First-principles data

Q: What does HSE06 give for CrO(PO4) in Cc?
A: The size of the largest magnetic moment inside any chromium atomic sphere is 0.86 μ_B and the size of the largest magnetic moment inside any oxygen atomic sphere is 0.22 μ_B.

Task: estimate the HSE06 result for triclinic AuS2O6F2 in #2.
Answer: size of the largest magnetic moment inside any gold atomic sphere 0.59 μ_B

Q: What does HSE06 give for triclinic Cr2WF8 in #2?
A: The size of the largest magnetic moment inside any chromium atomic sphere is 3.15 μ_B and the size of the largest magnetic moment inside any tungsten atomic sphere is 0.89 μ_B.

Q: What does HSE06 give for triclinic MgFe4(PO4)4 in #2?
A: The size of the largest magnetic moment inside any iron atomic sphere is 3.89 μ_B and the size of the largest magnetic moment inside any oxygen atomic sphere is 0.12 μ_B.

Q: What does HSE06 give for triclinic Li2MgCrF6 in #1?
A: The size of the largest magnetic moment inside any chromium atomic sphere is 3.13 μ_B.

Q: What does HSE06 give for triclinic Ag2ZnAuCl6 in #1?
A: The size of the largest magnetic moment inside any gold atomic sphere is 0.46 μ_B and the size of the largest magnetic moment inside any chlorine atomic sphere is 0.13 μ_B.

Task: estimate the HSE06 result for monoclinic Fe3Te3O9(TeO3) in #14.
Answer: size of the largest magnetic moment inside any iron atomic sphere 4.00 μ_B and size of the largest magnetic moment inside any oxygen atomic sphere 0.18 μ_B

As measured, V2O(PO4) (C2/c) has an ordered moment of 1.4 μB (single crystal, for V, 4 K, single-crystal neutron diffraction).
Task: estimate the HSE06 result for tetragonal V2O(PO4).
Answer: size of the largest magnetic moment inside any vanadium atomic sphere 1.92 μ_B

Q: What does HSE06 give for cubic GaMo4S8?
A: The size of the largest magnetic moment inside any molybdenum atomic sphere is 0.18 μ_B.

Task: estimate the HSE06 result for monoclinic AgSnGeO5 in #15.
Answer: size of the largest magnetic moment inside any silver atomic sphere 0.50 μ_B and size of the largest magnetic moment inside any oxygen atomic sphere 0.21 μ_B

Task: estimate the HSE06 result for CuMg6ZnO8 in P4/mmm.
Answer: size of the largest magnetic moment inside any copper atomic sphere 0.78 μ_B

Task: estimate the HSE06 result for Nb3SiTe6 in Pnma.
Answer: size of the largest magnetic moment inside any niobium atomic sphere 0.39 μ_B